Simulation summary

rSCAN run on Co3Al2Ga (P-3m1, no. 164) finished: theoretical band-gap energy = 0.0 eV
r²SCAN run on Gd3NiSb3 (Imm2) finished: theoretical band-gap energy = 0.0 eV
HSE run on ZnMoN2 (P63mc, no. 186) finished: theoretical band-gap energy = 0.6 eV
HSE run on C10H26Cl2MgN6O8 (P-1, no. 2) finished: theoretical band-gap energy = 4.5 eV
HSE run on TbCrO3 (terbium chromite) (Pnma, no. 62) (remark: 4f levels left out) finished: theoretical band-gap energy = 4.4 eV [lab value: optical gap = 3.27 eV (from a Tauc plot for a direct gap, at an unstated temperature, by diffuse reflectance, on a powder)]
HSE run on C10H6Br4Cl2HgN2 (P-4b2, no. 117) finished: theoretical band-gap energy = 4.2 eV
HSE run on FrAl(NH2)4 (P4/n, no. 85) finished: theoretical band-gap energy = 4.6 eV
PBEsol+DMFT run on Co2TiSi2 (I4/mmm) finished: theoretical band-gap energy = 0.0 eV
HSE run on CsK2Cd2Cl7 (I4/mmm, no. 139) finished: theoretical band-gap energy = 3.9 eV
DD-r2SCANH run on Sr2AgO2I (R-3m, no. 166), in the unit cell of Sr2AgO2Br finished: theoretical band-gap energy = 4.5 eV
GGA-PBEsol run on Y3TaO7 (Cmcm) finished: theoretical band-gap energy = 3.5 eV
r²SCAN run on μ-Nb7Co6 finished: theoretical band-gap energy = 0.0 eV
HSE run on MgBe3Po4 (P-43m, no. 215) finished: theoretical band-gap energy = 2.0 eV
r²SCAN run on YMn2ScO6 (P31m, no. 157) finished: theoretical band-gap energy = 0.9 eV
HSE run on Tl2WOCl5 (I4mm) finished: theoretical band-gap energy = 2.5 eV
TM run on Li2Cu (I4/mmm), on the lattice of Ag2Cu finished: theoretical band-gap energy = 0.0 eV
GGA-PBEsol run on LiZr2Nb2Ge2O (P4/nmm, no. 129) finished: theoretical band-gap energy = 0.0 eV
DD-PBE0 run on Mg6TeS5 (Cm) finished: theoretical band-gap energy = 4.2 eV
HSE run on NbTe2 (niobium ditelluride) (R3m, no. 160) finished: theoretical band-gap energy = 0.0 eV [lab value: NbTe2 (C2/m): band gap = 0 eV (a metal, no gap)]
r²SCAN run on CsBa2Cr2H11 (I4/mmm, no. 139) finished: theoretical band-gap energy = 3.2 eV
sX-LDA run on Mo2SeS3, isolated sheet finished: theoretical band-gap energy = 1.9 eV
r²SCAN run on Zr2CSe (R-3m, no. 166) finished: theoretical band-gap energy = 0.0 eV [lab value: Zr2CSe (211 MAX phase, hexagonal, P63/mmc): band gap = 0 eV (metallic, no gap)]
SOGGA11-X run on Cs4Ca4SbPAs2 (I4mm, no. 107) finished: theoretical band-gap energy = 3.5 eV
HSE run on Ba2La2ZnW2O12 (R-3, no. 148) finished: theoretical band-gap energy = 4.8 eV [lab value: band gap = 3.75 eV (powder, diffuse reflectance)]
HSE run on Ni4PdAlAs (P4/mmm, no. 123) finished: theoretical band-gap energy = 0.0 eV
HSE run on MgFeGe2O6 (P21/c, no. 14) finished: theoretical band-gap energy = 1.9 eV
HSE run on BeSiP2 (Pna21) finished: theoretical band-gap energy = 2.0 eV
r2SCAN+U+rVV10 run on Na6MnI2Br6 (Fm-3m, no. 225) finished: theoretical band-gap energy = 4.2 eV
HSE run on Cs2Np2O7 (C2/m) finished: theoretical band-gap energy = 3.2 eV
GGA-PBE run on laurite (ruthenium disulfide) finished: theoretical band-gap energy = 0.6 eV [lab value: band gap = 1.3 eV (pyrite, indirect, approximate, optical absorption)]
HSE run on LiInCl4 (C2/m) finished: theoretical band-gap energy = 4.6 eV
r2SCAN+rVV10 run on Ho4Te3S4 (C2/m) (remark: 4f levels left out) finished: theoretical band-gap energy = 1.6 eV